Calculated properties

| Compound | Symmetry | Theory | Result | measured |
|---|---|---|---|---|
| Sr2Ga2Al | C2/m, #12 | r²SCAN | shear modulus 26.1 GPa; Young's modulus 64.1 GPa; Poisson ratio 0.23; density 4.23 g/cm³; hydrostatic bulk modulus 38.9 GPa; universal anisotropy index 0.99 | - |
| Ca2Pd6As3 | P-62m | r²SCAN | shear modulus 34.9 GPa; Young's modulus 94.5 GPa; Poisson ratio 0.35; density 7.70 g/cm³; hydrostatic bulk modulus 107 GPa; universal anisotropy index 0.08 | - |
| Y5ScMg4 | P4/mmm | r²SCAN | shear modulus 25.0 GPa; Young's modulus 63.1 GPa; Poisson ratio 0.26; density 3.47 g/cm³; hydrostatic bulk modulus 44.2 GPa; universal anisotropy index 3.2 | - |
| FeO2 | P42/mnm | r²SCAN | shear modulus 71 GPa; Young's modulus 181 GPa | - |
| C5H12Cl2N4OZn | P-1, #2 | r2SCAN+rVV10 | shear modulus 4.9 GPa; Young's modulus 12.9 GPa; Poisson ratio 0.32; density 1.83 g/cm³; hydrostatic bulk modulus 10.3 GPa; universal anisotropy index 6.0 | - |
| HfZrFeSi2 | C2/m | r²SCAN | shear modulus 101 GPa; Young's modulus 248 GPa; Poisson ratio 0.22; density 7.94 g/cm³; hydrostatic bulk modulus 148 GPa; universal anisotropy index 0.33 | - |
| CaMn2Si4O12 | P1, #1 | r2SCAN+U | shear modulus 51.9 GPa; Young's modulus 135 GPa; Poisson ratio 0.30; density 3.50 g/cm³; hydrostatic bulk modulus 107 GPa; universal anisotropy index 0.90 | - |
| BiCu3O6 | Cmmm | r²SCAN | shear modulus 61.0 GPa; Young's modulus 163 GPa; Poisson ratio 0.33; density 7.36 g/cm³; hydrostatic bulk modulus 158 GPa; universal anisotropy index 0.71 | - |
| V2RhIr3 | Cmmm, #65 | r²SCAN | shear modulus 160 GPa; Young's modulus 410 GPa; Poisson ratio 0.28; density 15.8 g/cm³; hydrostatic bulk modulus 308 GPa; universal anisotropy index 0.40 | - |
| Sr2PtSn6 | P-3m1, #164 | r²SCAN | shear modulus 22.3 GPa; Young's modulus 58.5 GPa; Poisson ratio 0.31; density 7.44 g/cm³; hydrostatic bulk modulus 51.1 GPa; universal anisotropy index 0.25 | - |
| HfTiCr3As5 | R3m, #160 | r²SCAN | shear modulus 71 GPa; Young's modulus 175 GPa | - |
| HfRuRh2In2 | P4mm, #99 | GGA-PBEsol | shear modulus 64 GPa; Young's modulus 173 GPa | - |
| Ba3Cu3Sc4O12 | I4/mcm, #140 | r²SCAN | shear modulus 69.7 GPa; Young's modulus 178 GPa; Poisson ratio 0.28; density 5.44 g/cm³; hydrostatic bulk modulus 134 GPa; universal anisotropy index 0.10 | - |
| Sc6RhIn2 | P-62m, #189 | r²SCAN | shear modulus 36.4 GPa; Young's modulus 93.8 GPa; Poisson ratio 0.29; density 4.91 g/cm³; hydrostatic bulk modulus 73.4 GPa; universal anisotropy index 0.19 | - |
| La6PtAg5 | Cmmm, #65 | r²SCAN | shear modulus 15.8 GPa; Young's modulus 43.5 GPa; Poisson ratio 0.38; density 8.00 g/cm³; hydrostatic bulk modulus 59.5 GPa; universal anisotropy index 0.07 | - |
| V2WRu | Fm-3m, #225 | r²SCAN | shear modulus 128 GPa; Young's modulus 332 GPa; Poisson ratio 0.29; density 11.6 g/cm³; hydrostatic bulk modulus 269 GPa; universal anisotropy index 0.32 | - |
| Ni3IrGa4 | I4/mmm, #139 | r²SCAN | shear modulus 53.6 GPa; Young's modulus 147 GPa; Poisson ratio 0.37; density 10.7 g/cm³; hydrostatic bulk modulus 187 GPa; universal anisotropy index 2.3 | - |
| Ta4SeS | P4mm, #99 | r2SCAN+rVV10 | shear modulus 59.8 GPa; Young's modulus 148 GPa; Poisson ratio 0.23; density 12.9 g/cm³; hydrostatic bulk modulus 68.9 GPa; universal anisotropy index 2.2 | - |
| CoGa2Se4 | I-4, #82 | r²SCAN | shear modulus 26.6 GPa; Young's modulus 66.4 GPa; Poisson ratio 0.25; density 5.10 g/cm³; hydrostatic bulk modulus 43.7 GPa; universal anisotropy index 0.84 | - |
| CaLaPdGe2 | C2/m, #12 | r²SCAN | shear modulus 34.5 GPa; Young's modulus 88.6 GPa; Poisson ratio 0.29; density 6.04 g/cm³; hydrostatic bulk modulus 66.9 GPa; universal anisotropy index 0.52 | - |
| Ga2CrMoO6 | C2/c, #15 | r2SCAN+U | shear modulus 67.6 GPa; Young's modulus 180 GPa; Poisson ratio 0.33; density 5.65 g/cm³; hydrostatic bulk modulus 180 GPa; universal anisotropy index 0.15 | - |
| silver | Fm-3m, #225 | r²SCAN | shear modulus 29.3 GPa; Young's modulus 80.3 GPa; Poisson ratio 0.37; density 10.4 g/cm³; hydrostatic bulk modulus 103 GPa; universal anisotropy index 1.5 | shear modulus = 30.3 GPa (293 K, isotropic aggregate), Young's modulus = 82.7 GPa (293 K, isotropic aggregate), Poisson's ratio = 0.379 (298 K), density = 10.5 g/cm³ (cubic close-packed), bulk modulus = 104 GPa (single crystal, 300 K, ultrasonic pulse-echo) |
| ZnCoP2O7 | P21/c | r2SCAN+U | shear modulus 55.5 GPa; Young's modulus 146 GPa; Poisson ratio 0.31; density 4.09 g/cm³; hydrostatic bulk modulus 128 GPa; universal anisotropy index 0.41 | - |
| Ni7Ge3 | C2/m, #12 | r²SCAN | shear modulus 56.5 GPa; Young's modulus 154 GPa; Poisson ratio 0.37; density 9.21 g/cm³; hydrostatic bulk modulus 189 GPa; universal anisotropy index 2.2 | - |
| YZr2Ni3InBi2 | Imm2 | r2SCAN+rVV10 | shear modulus 65 GPa; Young's modulus 164 GPa | - |
| double perovskite Sr2DyRuO6 | - | r²SCAN | shear modulus 73.2 GPa; Young's modulus 189 GPa; Poisson ratio 0.29; density 6.49 g/cm³; hydrostatic bulk modulus 152 GPa; universal anisotropy index 0.33 | - |
| FeCo10B3 | Fm-3m | r²SCAN | shear modulus 85 GPa; Young's modulus 226 GPa | - |
| Sr2AgAu4Ga3 | P-4m2 | r²SCAN | shear modulus 15.6 GPa; Young's modulus 43.8 GPa; Poisson ratio 0.40; density 9.74 g/cm³; hydrostatic bulk modulus 74.3 GPa; universal anisotropy index 1.1 | - |
| Na3Ba2B6O12F | P63/m | r²SCAN | shear modulus 19.1 GPa; Young's modulus 51.4 GPa; Poisson ratio 0.35; density 3.48 g/cm³; hydrostatic bulk modulus 54.9 GPa; universal anisotropy index 3.2 | - |
| Ba6Y6RhPd24Zn8 | Amm2, #38 | r²SCAN | shear modulus 33 GPa; Young's modulus 88 GPa | - |
| ScPd6Cu5 | Cmmm | r²SCAN | shear modulus 47.7 GPa; Young's modulus 131 GPa; Poisson ratio 0.37; density 10 g/cm³; hydrostatic bulk modulus 164 GPa; universal anisotropy index 4.7 | - |
| MnFe4 | Fmmm | r²SCAN | shear modulus 46 GPa | - |